First-principles data

| Crystal | Symmetry | Case | experimental value | Functional | Remark | Result |
|---|---|---|---|---|---|---|
| monoclinic CuPdSr₂ | No. 11 | - | - | r2SCAN | - | bulk resistivity times mean free path along the axis where the product is largest 34.9 ×10⁻¹⁶ Ω m² |
| orthorhombic GaZn₄Cu₃ | No. 51 | - | - | r2SCAN | - | volume 13.0 Å³/atom |
| rhombohedral SnPt₈Ba₃ | No. 160 | - | - | r2SCAN | - | N(E_F) 0.50 per eV per atom |
| monoclinic SnCoLi₂O₄ | No. 5 | - | - | r2SCAN+U | - | avg. Bader charge (Li) 0.90 e; avg. Bader charge (Co) 1.35 e; avg. Bader charge (Sn) 2.54 e; avg. Bader charge (O) -1.42 e |
| monoclinic CoFeB₂ | No. 11 | j: 0.2, double counting: fixed, bands: r2scan, kelvin: 600 | - | r2SCAN+DMFT at 600 K with J = 0.2 eV and a fixed double counting | - | change in resistivity ρ on lowering the assumed scattering rate from Γ to Γ/10 72 % |
| tetragonal Al₈IrSc₂ | No. 123 | - | - | r2SCAN | - | Fermi-level DOS projected onto Sc 3d orbitals (per eV per Sc atom) 0.50; Fermi-level DOS projected onto Ir 5d orbitals (per eV per Ir atom) 0.28; Fermi-level DOS projected onto Al 3p orbitals (per eV per Al atom) 0.20 |
| monoclinic CaU₂Si₂O₁₀(OH)₂·5H₂O | No. 4 | - | - | r2SCAN | - | m_e* 44.00 m_0 |
| Th2RuB10 | Pbam | - | - | r2SCAN | - | intraband plasma frequency 3.20 eV; RMS Fermi velocity 4.56 ×10⁵ m/s; resistivity–mean free path product (ρλ) 23.3 ×10⁻¹⁶ Ω m²; minimum unscreened plasma frequency 2.77 eV; plasma frequency along the direction where it is highest 3.83 eV; ρλ product along the best axis 16.9 ×10⁻¹⁶ Ω m² |
| monoclinic Sn₃Li₂Br₈ | No. 12 | - | - | r2SCAN+rVV10 | - | average Bader volume of Li 4.0 Å^3; average Bader volume of Sn 23.5 Å^3; average Bader volume of Br 40.9 Å^3 |
| orthorhombic carbon diselenide | No. 64 | - | - | rVV10 | - | calculated minimum direct band gap 1.747 eV |
| monoclinic In₂Se₅ | No. 15 | - | - | HSE06 | - | calculated E_g^dir 1.90 eV; calculated band gap with SOC 1.83 eV |
| orthorhombic Ba₃Te₂S | No. 71 | - | - | r2SCAN+rVV10 shifted to the HSE06 gap | - | calculated absorption onset energy minus bandgap 0.38 eV; energy at which direct absorption first reaches 10 per micrometre 2.95 eV; coefficient of direct absorption for 589 nm light 0.00 per μm; theoretical maximum power conversion efficiency of a 0.5 μm thick solar cell from direct absorption 7.8 % |
| Ba(SCN)2 | C2/c | - | volume = 21.29 Å³/atom (diffraction) | r2SCAN | - | volume 21.9 Å³/atom |
| CdO | Fm-3m | - | volume = 12.95 Å³/atom (diffraction) | LDA | - | volume 12.7 Å³/atom |
| LuLaO2 | R-3m | - | - | LDA | doubtful | mean carrier speed at the Fermi energy 4.362 10⁵ m/s |
| rhombohedral TiMn₃Ba₄O₁₂ | No. 166 | - | - | HSE06 | - | magnitude of the largest Mn magnetic moment within atomic spheres 2.62 μB |
| trigonal GaCu₃BaS₄ | No. 154 | - | - | r2SCAN | - | volume 19.9 Å³/atom |
| monoclinic IGZO | No. 10 | Ga_{Zn}-W_{In} pair, ordered arrangement of the alloy atoms | - | HSE06 | Ga_Zn–W_In(+4) may not be converged; shallow levels aren't counted | q_max (most positive stable charge) 4 e |
| α-Ga₄GeO₈ | - | point defect Ga_{Ge} | - | r2SCAN with HSE06 band edges | - | zero-phonon line for electron capture in charge state 0 2.92 eV; Franck–Condon relaxation energy on electron trapping by the 0 charge state 1.13 eV; mean phonon energy E_ph for capture of an electron by the 0 charge state 56 meV; lower limit of the Huang-Rhys parameter for electron capture at q = 0 20.0; classical barrier for nonradiative electron capture in the 0 charge state 0.71 eV; free-to-bound emission peak (radiative electron capture, initial q = 0) 1.79 eV |
| rhombohedral Sb₂SiTe₄ | No. 166 | electron transport | - | r2SCAN + spin-orbit coupling | The undoped crystal's own electrons and holes change the coefficient by 10 μV/K or more up to 10¹⁹ per cm³ at 300 K, up to 10²⁰ at 600 K and up to 10²⁰ at 900 K, and the second set's often at heavier doping and lower temperature too. Those values, of which some even have their sign reversed, hang on the gap, and on giving electrons and holes the same relaxation time. r2SCAN usually makes a gap too narrow. HSE06 gives these bands a gap of 0.13 eV | maximum power factor per unit relaxation time (PF/τ) at 300 K 32 ×10¹⁰ W/(m K² s) |
| orthorhombic In₂RhY | No. 63 | - | - | r2SCAN | - | intraband plasma frequency 4.38 eV; RMS Fermi velocity 5.38 ×10⁵ m/s; resistivity–mean free path product (ρλ) 14.6 ×10⁻¹⁶ Ω m²; minimum unscreened plasma frequency 4.12 eV; plasma frequency along the direction where it is highest 4.72 eV; ρλ product along the best axis 12.2 ×10⁻¹⁶ Ω m² |
| tetragonal Zn₂Sc₃ | No. 123 | - | - | r2SCAN | - | volume 19.9 Å³/atom |
| Cu2BeSiSe4 | I-42m | - | - | r2SCAN | - | max. thickness-shear k² 0.6 %; largest effective e_31 of a substrate-clamped film 0.16 C/m2; energy-harvesting figure of merit FOM_max 0.3 GPa |
| monoclinic Sn₂Mg₂As₃P | No. 5 | hole carriers | - | HSE06 + spin-orbit coupling | - | S at carrier concentration 1e+18 cm⁻³ and T = 300 K 434 uV/K; S at carrier concentration 1e+19 cm⁻³ and T = 300 K 253 uV/K; S at carrier concentration 1e+20 cm⁻³ and T = 300 K 125 uV/K; S at carrier concentration 1e+21 cm⁻³ and T = 300 K 49 uV/K |
| orthorhombic SnPdHo | No. 62 | - | - | r2SCAN | - | zz component of the Pd electric-field-gradient tensor in its principal axis system 4.70 ×10²¹ V/m²; EFG asymmetry parameter η at the Pd site 0.26; Pd quadrupolar coupling constant C_Q (absolute value) 75.0 MHz; highest ν_NQR(Pd) 22.2 MHz; zz component of the Sn electric-field-gradient tensor in its principal axis system 11.8 ×10²¹ V/m²; EFG asymmetry parameter η at the Sn site 0.01 |
| hexagonal ReNbSi | No. 189 | - | - | PBEsol | - | compression modulus 263 GPa |
| orthorhombic NiZr₄N₂(100) | No. 63 | outermost layer NiZr4N2, subsurface NiZr4N2 | - | r2SCAN | - | work function Φ 3.30 eV |
| trigonal Sn₂Pt₃PdGd₂ | No. 156 | - | - | r2SCAN | - | volume 20.5 Å³/atom |
| rhombohedral YCaAsSe | No. 160 | 300 K | - | r2SCAN+rVV10 | - | frequency at 50% cumulative lattice thermal conductivity 84 1/cm; frequency at 90% cumulative lattice thermal conductivity 139 1/cm |
| B20 rhodium germanide | - | - | - | r2SCAN + spin-orbit coupling | The undoped crystal's own electrons and holes change the coefficient by 10 μV/K or more up to 10²¹ per cm³ at 300 K, up to 10²¹ at 600 K and up to 10²¹ at 900 K, and the second set's often at heavier doping and lower temperature too. Those values hang on the overlap, and on giving electrons and holes the same relaxation time. HSE06 gives these bands no gap | intrinsic σ/τ at 300 K 55 ×10¹⁸ per Ω m s; intrinsic σ/τ at 600 K 60 ×10¹⁸ per Ω m s; intrinsic σ/τ at 900 K 67 ×10¹⁸ per Ω m s |
| monoclinic CsHSe | No. 11 | - | - | HSE06+BSE | - | electron–hole binding energy of the lowest direct excitonic state 1.145 eV; first bright exciton energy E_X 2.527 eV |
| 2H-vanadium diselenide | - | - | - | r2SCAN+rVV10 | - | volume 20.6 Å³/atom |